Computed values

According to r²SCAN, orthorhombic AuLaO3 in Pnma has a volume of 14.8 Å^3/atom. In the lab, AuLaO3 (Pbcm) shows a volume of 15.02 Å³/atom (diffraction).
According to PBEsol with the coupling to phonons, ScMo2GaB4 in P-6m2 has a Sommerfeld constant γ of 6.67 mJ/(mol K²).
At the HSEsol level, hexagonal HSSc in P6_3/mmc shows a theoretical minimum direct band gap of 1.71 eV, a density of 3.55 g/cm3 and an E_compound − E_competing phases of 59 meV/atom.
According to GGA-PBEsol, the (11-20) facet of trigonal Al2As3B in P3m1 (5.7 Å film) has a conduction band minimum below the vacuum level of 4.44 eV.
At the GGA-PBEsol level, orthorhombic B2CTh in Pmma shows an electrical resistivity at 300 K of 15.7 micro-ohm cm.
At the HSE06 level, trigonal F6Hg3S2Ti in P-3m1 shows a theoretical band gap of 4.17 eV.
At the r²SCAN+rVV10 level, Tl2IBr in P4/mmm shows a magnetic moment of 0.00 Bohr magnetons per atom.
At the r²SCAN+rVV10 level, hexagonal AsCs3 in P6_3cm shows a density of 4.33 g/cm3, an E_compound − E_competing phases of -63 meV/atom and a cohesive energy (E_coh) of 1.81 eV/atom.
At the r²SCAN level, tetragonal AsMnPb in P4/nmm shows a density of 8.01 g/cm3, a cohesive energy (E_coh) of 3.16 eV/atom and a DOS at E_F of 0.318 per eV per atom.
According to PET-OMat-S (machine-learned potential), monoclinic AsPTa in C2/m has a volume of 17.4 Å^3/atom.
According to a test of r²SCAN+U's magnetic order (no splitting calculated), VF3 in Cmcm has a HSE06 mean altermagnetic band splitting of 0.000 eV.
At the r²SCAN+rVV10 level, Ba2YInTe5 in Cmc21 shows a shear modulus of 18 GPa and an E of 46 GPa.
According to r²SCAN, monoclinic ClF3GeRb in Cm has a density of 3.38 g/cm3 and a cohesive energy (E_coh) of 3.88 eV/atom.
According to PET-OMAD-S (machine-learned potential), cubic AlAu2Hf in Fm-3m has a lowest zone-center optical phonon frequency (negative if imaginary) of 80.14 cm^-1.
At the GGA-PBE level, L10 AuCu in P4/mmm (at 6 GPa) shows a theoretical band gap of 0.00 eV.
According to GGA-PBEsol, tetragonal GaInP2 in P-4m2 has a lowest zone-center optical phonon frequency (negative if imaginary) of 57.56 cm^-1, an average κ_L at 300 K of 32.73 W/mK, an in-plane (⊥ c) lattice thermal conductivity at 300 K of 37.07 W/mK, a c-axis lattice thermal conductivity at 300 K of 24.04 W/mK and an orientation-averaged phonon thermal conductivity at 300 K for isotopically pure material of 33.64 W/mK.
At the r²SCAN+rVV10 level, CaUO4 in R-3m shows a lowest optical phonon frequency of 165 cm^-1, a highest zone-centre vibrational frequency including the LO shift of 760 cm^-1, a total hyperbolic bandwidth of 449 cm^-1 and a lowest polar transverse optical phonon frequency ω_TO of 165 cm^-1.
At the EAM (force field) level, cubic Co4TiW in F-43m shows a Voigt–Reuss–Hill shear modulus of 75.80 GPa, an E_VRH of 201.2 GPa, a c11 of 273.3 GPa, a c12 of 154.1 GPa and a c44 of 89.05 GPa.
According to r²SCAN, triclinic F5Lu2NaO in P1 has a density of 7.74 g/cm3, an E_compound − E_competing phases of 48 meV/atom and a cohesive energy (E_coh) of 5.86 eV/atom.
According to r²SCAN, tetragonal Ba2HgSr2 in I4/mmm has a density of 4.31 g/cm3 and a cohesive energy (E_coh) of 1.87 eV/atom.
According to r²SCAN+rVV10, rhombohedral N3Na (+1.6% biaxial strain in the (0001) plane) has a volume of 14.2 Å^3/atom.
At the r²SCAN level, hexagonal Ga2HfTe4 in P6_3/mmc shows a density of 6.12 g/cm3 and an E_compound − E_competing phases of 6 meV/atom.
According to r²SCAN, tetragonal LiSn2 in I4_1/amd has a magnetic moment of 0.00 Bohr magnetons per atom.
According to a search for surface states (r²SCAN+rVV10), cubic Cl6K2Ni in Fm-3m (face: (1 1 1)) has a theoretical part of the energy gap E_g taken up by surface states of 0.00 eV, a theoretical intrusion of filled surface bands into the bulk gap of 0.00 eV and a theoretical energy depth to which empty surface states extend into the bandgap of 0.00 eV.